Er4Ni2InGe4 (space group C2/m) was studied in DFT (r2SCAN), where its electron-phonon resistivity at 300 K equals 47 uOhm cm. Within r²SCAN+rVV10, TlAgSeCl6 (space group P312) is found to have a Tl-site Vzz of -2.45 ×10²¹ V/m², an EFG asymmetry parameter η at the Tl site of 0.00, an Ag-site Vzz of 2.31 ×10²¹ V/m², an EFG asymmetry parameter η at the Ag site of 0.00, a Se-site Vzz of 0.34 ×10²¹ V/m² and an EFG asymmetry parameter η at the Se site of 0.00. ZnNi2O3(O2) (space group C2/m) was studied in DFT (r2SCAN), where its calculated bandgap energy equals 0.0 eV. Within DFT (r2SCAN), Ag3SiS4 (space group I-42m) is found to have a r2SCAN electron-phonon resistivity at 300 K in the lowest-resistivity direction of 185.93 uOhm cm, a r2SCAN electrical resistivity anisotropy ratio (max/min) of 1.79, a Ziman resistivity ρe-ph at T = 77 K (r²SCAN) of 43.34 uOhm cm, a temperature coefficient of the phonon-limited resistivity at 300 K in r2SCAN of 0.360 % per K, a Drude momentum relaxation time at T = 300 K calculated with r²SCAN of 5.2 fs and a plasma energy ħω_p (r2SCAN) of 2.07 eV. Within DFT (r2SCAN), In2USnO8 (space group Cmmm) is found to have an effective mass of electrons of 36.00 m_0. An aluminum interstitial (Al_i) in GaAl7O12 (space group R-3) was studied in DD-RSH-CAM (remark: further charges may be stable), where its donor level (+1/0) above Ev equals 9.33 eV and its donor level (+1/0) below Ec equals 0.05 eV. Within DFT (r2SCAN), ZrFe4Ga8 (space group I4/mmm) is found to have an orbital-resolved DOS at EF for Zr 4d (eV⁻¹ per Zr atom) of 0.70, an orbital-resolved DOS at EF for Fe 3d (eV⁻¹ per Fe atom) of 0.75, an orbital-resolved DOS at EF for Ga 4s (eV⁻¹ per Ga atom) of 0.040 and an orbital-resolved DOS at EF for Ga 4p (eV⁻¹ per Ga atom) of 0.17. Within isotropic Eliashberg theory in r²SCAN, TiNb2Mo3Ga2 (space group C2) (spin-orbit: if heavy) is found to have an isotropic Migdal–Eliashberg critical temperature of 16.9 K. Sc3NiC4 (space group Immm) was studied in DFT (LDA), where its cell volume per atom equals 11 Å³ per atom. As2Te2Se (space group R-3m) (temperature: 900, bands: hse06, carriers: electrons, doping: 19) was studied in strained cells' levels (r²SCAN, without spin-orbit coupling), where its conduction-band deformation potential equals 4.5 eV. Within DFT (r2SCAN), LaYGa2O6 (space group Pmc21) is found to have a maximum thickness-shear electromechanical coupling coefficient k² of 0.2 %, a maximum effective transverse piezoelectric coefficient e31,f of 0.35 C/m² and an energy harvesting figure of merit in the optimum orientation of 0.64 GPa. CaGeTe2 (space group Pm) was studied in r²SCAN+rVV10 shifted to the HSE06 gap, where its static index of refraction (electronic only) equals 3.54, its optical permittivity ε_opt equals 12.6, its 589 nm refractive index equals 4.26, its double refraction at long wavelengths equals 0.613, its 589 nm birefringence equals 0.521 and its direct-transition absorption onset at α = 1 × 10⁴ cm⁻¹ equals 1.39 eV. Within DFT (r2SCAN), Y12Co6Cu (space group Im-3) is found to have a modulus of rigidity of 25 GPa and a Young's modulus E of 64 GPa. Within r²SCAN+D3(BJ)-ATM, the (11-20) facet of RhAl3S6 (space group R-3) (9.0 Å thick) is found to have a surface energy of 0.9 J m⁻². Within hybrid DFT (HSE06), Ac6CmO12 (space group R-3) is found to have a calculated bandgap energy of 1.6 eV. EuBi3O4Cl3 (space group I4mm) was studied in r²SCAN+rVV10, where its orbital-resolved DOS at EF for Eu 5d (eV⁻¹ per Eu atom) equals 0.053, its orbital-resolved DOS at EF for Eu 4f (eV⁻¹ per Eu atom) equals 3.63, its orbital-resolved DOS at EF for Bi 6s (eV⁻¹ per Bi atom) equals 0.008, its orbital-resolved DOS at EF for Bi 6p (eV⁻¹ per Bi atom) equals 0.15, its orbital-resolved DOS at EF for O 2p (eV⁻¹ per O atom) equals 0.028 and its orbital-resolved DOS at EF for Cl 3p (eV⁻¹ per Cl atom) equals 0.020. Within r²SCAN with HSE06 band edges, a magnesium dopant on a copper site (MgCu) in CuZn2AlS4 (space group I-42m) (at the allowed chemical potentials that minimize its formation energy) (remark: further charges may be stable) is found to have a defect formation energy with EF halfway between the VBM and CBM of 0.50 eV. Within PET-OMat-S (machine-learned potential), LaPd2SbP (space group P4/nmm) is found to have an E_f of -1.0 eV atom⁻¹. Within Boltzmann equation in r²SCAN+rVV10, 1T-SnSe2 (space group P-3m1) (temperature: 300) is found to have a BTE-calculated mean phonon thermal conductivity κph at 300 K using the r²SCAN functional of 6.99 W/m·K, a lowest directional κL at 300 K (r2SCAN, phonon BTE) of 1.51 W/m·K, a ratio of maximum to minimum directional lattice thermal conductivity at 300 K from the Boltzmann transport equation with the r2SCAN functional of 6.45, an average frequency-normalised phonon linewidth at 300 K (Boltzmann transport, r2SCAN) of 1.54 % and an off-diagonal share of the lattice thermal conductivity at 300 K from r2SCAN Boltzmann transport of 1.07 %. Experimentally, it has a thermal conductivity of 6.9 W/(m K) (single crystal, in the basal plane, 300 K, laser flash). Within DFT (r2SCAN), TiTaRh6 (space group P4/mmm) is found to have a CIELAB lightness L* of 83, a redness (a*) of 3, a CIE b* of -1 and a C*ab of 3. Ta3FeAl2C (space group Fd-3m) was studied in DFT (r2SCAN), where its magnetic transition temperature from mean-field theory (MFT) equals 390 K, its ΘCW equals -628 K and its energy span of the magnon dispersion equals 282 meV. Within DFT (r2SCAN), willemite-type Zn2GeO4 (temp. 600 K) is found to have a cubic anharmonic force as a percentage of the harmonic force at classical thermal displacements of 25, a % of heat-carrying phonon scattering from 4ph processes of 24 and a percentage contribution of tunneling to thermal conductivity of 29. Within DFT (r2SCAN), AgZn2AlS4 (space group I-42m) is found to have a crystal density of 4.01 g/cm3, an E_compound − E_competing phases of 13 meV per atom and a cohesion energy of 3.59 eV atom⁻¹. Within r²SCAN+rVV10, rhombohedral PdCoO2(0001) grown on orthorhombic Ru2Si(010), lattice match 2 is found to have an ideal work of separation of 4.94 J m⁻², a shortest nearest-neighbor distance across the interface of 2.30 angstrom and a ΔΦ (PdCoO2 relative to Ru2Si) of -0.460 eV.